Calculated properties

| formula | space group | system | functional | volume [A^3/atom] | measured |
|---|---|---|---|---|---|
| As₂PSb | #6 | - | r²SCAN+rVV10 | 24 | - |
| C₂NbZr | #166 | - | r²SCAN | 12 | - |
| GePbSi₄ | #8 | - | LDA | 22 | - |
| AgO₈RbTc₂ | #12 | - | r²SCAN | 17 | - |
| As₂BePPb₂SbZn | #1 | - | PET-MAD-S 1.6 (machine-learned potential) | 26 | - |
| Co₂Ta₃W | #42 | - | r²SCAN | 15 | - |
| C10H8I4N2Pd | P21/c | - | r²SCAN+rVV10 | 17 | - |
| As₂Mg₄N | #139 | - | PET-OMat-S (machine-learned potential) | 17 | - |
| BNU | #63 | - | r²SCAN | 12 | volume 11.75 Å³/atom (diffraction) |
| BiPSSr₄ | #107 | at 2 GPa | PET-OMAD-S+D3(BJ) (machine-learned potential) | 31 | - |
| SrBi2Nb2O9 | Cmc21 | - | optB88-vdW | 14 | volume 13.53 Å³/atom (diffraction) |
| HfS2 | P21/m | - | r²SCAN | 20 | - |